Simulation summary

Task: estimate the HSE06 with r2SCAN's spin-orbit shift result for ZrNBr/GaS bilayer.
Answer: computed E_g(GaS) 3.30 eV and computed E_g(ZrNBr) 2.58 eV

Task: estimate the r2SCAN with HSE06 band edges result for Sn vacancy in BeSnP2 in I-42d (remark: further charges may be stable).
Answer: number of unpaired electrons per defect of charge +2 0.00, number of unpaired electrons per defect of charge +1 1 and number of unpaired electrons per defect of charge 0 0.00

Task: estimate the DFT-PBEsol result for Ti3Ru2Zn in P4/mmm, tetragonal.
Answer: lowest optical-branch frequency at the BZ center (negative for an imaginary mode) 111.1 cm^-1

Task: estimate the DFT-r2SCAN result for TiSnSi in Cmcm, orthorhombic.
Answer: mass per unit volume 5.67 g/cm^3, decomposition energy (negative if stable) 101 meV atom⁻¹, cohesive energy 4.63 eV/atom and total DOS at the Fermi energy 0.40 per eV per atom

Q: What does DFT-HSE06 give for MgCu2ZnGa2 in P-3m1, trigonal (remark: without LO-TO splitting)?
A: The highest-frequency Γ mode without LO–TO splitting is 243 cm^-1.

Task: estimate the DFT-HSE06 result for the V_N defect in anti-ReO3 Cu3N.
Answer: ε(+1/0) − E_v 0.85 eV and E_c − ε(+1/0) 0.02 eV

Q: What does DFT-HSE06 give for ScSi2TaO8 in I-4, tetragonal?
A: The computed widest gap in the density of states around E_F is 5.269 eV and the computed energy gap between occupied and unoccupied states is 5.269 eV.

Q: What does DFT-r2SCAN give for Ga3SiCN3 in Pm, monoclinic (remark: signs depend on the cell's orientation)?
A: The ionic Pockels tensor component r23^ion is -0.05 pm/V, the ionic Pockels tensor component r42^ion is 0.07 pm/V, the ionic Pockels tensor component r62^ion is -0.28 pm/V, the ionic Pockels tensor component r11^ion is 0.84 pm/V, the ionic Pockels tensor component r53^ion is -0.29 pm/V and the ionic Pockels tensor component r21^ion is -0.44 pm/V.

Task: estimate the HSE06 with spin–orbit coupling result for electrons in TaFeP in Pnma, orthorhombic.
Answer: S at carrier concentration 1e+18 cm⁻³ and T = 900 K -8 μV/K, S at carrier concentration 1e+19 cm⁻³ and T = 900 K -8 μV/K, S at carrier concentration 1e+20 cm⁻³ and T = 900 K -8 μV/K and S at carrier concentration 1e+21 cm⁻³ and T = 900 K -10 μV/K

Q: What does DFT-r2SCAN give for Na3UN3 in I4/mcm?
A: The total magnetic moment per atom is 0.00 μB/atom.

Task: estimate the DFT-r2SCAN result for Na2Ca3B5O8(SO4)2(OH)2Cl in C2/c (at 300 K).
Answer: lattice heat conductivity 1.3 W/m·K, lattice thermal conductivity of a polycrystal with 100 nm grains 1.2 W/m·K and isochoric volumetric heat capacity 2.23 MJ/(m³ K)

Task: estimate the r2SCAN+U shifted to the HSE06 gap result for Cs2Ni3PdF12 in R-3m, rhombohedral.
Answer: ordinary refractive index at 589 nm 1.93 and n_c(589 nm) 1.98

Task: estimate the DFT-r2SCAN result for YPd2GaSi in P4/nmm, tetragonal.
Answer: ε″ (interband, 3 eV) 5.9 and ε″ (interband, 5 eV) 7.4

Task: estimate the DFT-r2SCAN result for Li2Mg2Hf3N6 in C2/m, monoclinic.
Answer: ΔH_f -1.43 eV/atom

Q: What does HISS give for CaZnSe2 in R-3m, rhombohedral?
A: The lowest optical-branch frequency at the BZ center (negative for an imaginary mode) is 53.23 cm^-1.

In experiments on CaSnO3 (Pnma), the longitudinal speed of sound is 6.97 km/s (orthorhombic, polycrystal) and the transverse speed of sound is 3.87 km/s (perovskite structure, polycrystal).
Q: What does DFT-r2SCAN give for perovskite CaSnO3?
A: The K/μ is 1.87, the speed of sound (longitudinal) is 7.17 km/s, the v_t is 4.00 km/s, the average sound velocity is 4.46 km/s, the T_Debye is 574 K and the minimal lattice thermal conductivity (k_min) is 1.6 W/m·K.

Q: What does PET-OMat-S+D3(BJ) (machine-learned potential) give for Ga5AlN2P4 in P3m1, trigonal (-0.8% biaxial strain in the (11-20) plane)?
A: The lowest optical-branch frequency at the BZ center (negative for an imaginary mode) is 47.16 cm^-1.

Task: estimate the DFT-r2SCAN result for AuInAl in P4/nmm, tetragonal.
Answer: ΔH_f -0.38 eV/atom

Q: What does r2SCAN+rVV10 give for Cs5IBr4 in Immm, orthorhombic?
A: The Cs 5p orbital occupancy per atom is 6.0, the occupied Cs 5p band centre relative to the VBM is -6.72 eV, the I 5p orbital occupancy per atom is 5.8, the occupied I 5p band centre relative to the VBM is -0.31 eV, the Br 4p orbital occupancy per atom is 5.8 and the occupied Br 4p band centre relative to the VBM is -0.71 eV.

Task: estimate the a learned potential result for non-crystalline (SiO2)0.641(SrO)0.254(Ta2O5)0.105.
Answer: ρ_mass 3.901 g/cm^3, number of atoms per unit volume 66.914 atoms/nm³ and average cation coordination number 4.958

Task: estimate the r2SCAN+rVV10 result for the 121Sb Mössbauer spectrum of LaMgSb2 in P4/nmm, tetragonal.
Answer: mean IS (vs. InSb) 0.06 mm/s

Task: estimate the SOGGA result for Mg2ZnAl in P63/mmc (remark: doubtful).
Answer: near-Fermi-level density of states (DOS, window half-width ≈ 0.2 eV) 0.331 states/eV per atom

Q: What does DFT-r2SCAN give for BaTeF6 in Fdd2?
A: The Ba RMS displacement per axis at 0 K is 0.040 Å, the Te RMS displacement per axis at 0 K is 0.039 Å and the F RMS displacement per axis at 0 K is 0.075 Å.

Task: estimate the DSH result for MgZnSeTe in Cc, monoclinic.
Answer: computed band gap E_g 3.26 eV

Q: What does DFT-r2SCAN give for Sr2CoO2Br2 in I4/mmm, tetragonal?
A: The Néel temperature T_N is 163 K, the T_MF is 359 K, the Θ_CW is -306 K, the width of the magnon spectrum is 69 meV and the spin-wave velocity along the fastest direction is 30 km/s.

Experimentally, unstrained CrPt3 (Pm-3m) has an ordered moment of 2.88 μB (for Cr, polarized neutron diffraction).
Task: estimate the DFT-HSE06 result for L12 CrPt3 in Pm-3m, cubic (+1.5% biaxial strain in the (110) plane).
Answer: near-Fermi-level density of states (DOS, window half-width ≈ 0.2 eV) 0.641 states/eV per atom, spin polarization near the Fermi level 21.90 %, maximum site-projected spin moment 3.405 μ_B, strain-induced change in total energy -16.88 meV atom⁻¹ and average in-plane stress (σ_xx + σ_yy)/2 (tensile > 0) 4.295 GPa

Task: estimate the DFT-PBEsol result for Y3Au4As4 in Immm, orthorhombic.
Answer: ΔH_f -0.68 eV/atom

Task: estimate the r2SCAN+rVV10 with HSE06 band edges result for the MoSe2(0001) [P6_3/mmc]/La2Pd2O5(100) [P4_2/m] interface.
Answer: valence-band edge of MoSe2 above that of La2Pd2O5 0.43 eV and conduction-band edge of MoSe2 above that of La2Pd2O5 -1.03 eV

Q: What does r2SCAN+rVV10 give for SrIn12Bi6 in R-3, rhombohedral?
A: The size of the Bi NMR quadrupolar coupling C_Q is 268 MHz and the highest nuclear quadrupole resonance frequency of bismuth is 43.9 MHz.

Q: What does r2SCAN+rVV10 with HSE06 band edges give for the Dy_Hg defect in HgIn4As4Se in R3m, rhombohedral (remark: 4f levels left out)?
A: The ε(+1/0) − E_v is 0.30 eV and the E_c − ε(+1/0) is 0.00 eV.

Task: estimate the DFT-r2SCAN result for HfNbCu in P4/nmm, tetragonal.
Answer: modulus of rigidity 57 GPa and Young modulus 152 GPa

Q: What does r2SCAN, for the best-conducting or the mean polarisation give for Zn2GaAl3 in P6_3/mmc, hexagonal?
A: The lowest plasmon excitation energy (polarization-averaged or polarized along the best-conducting direction) is 14.73 eV.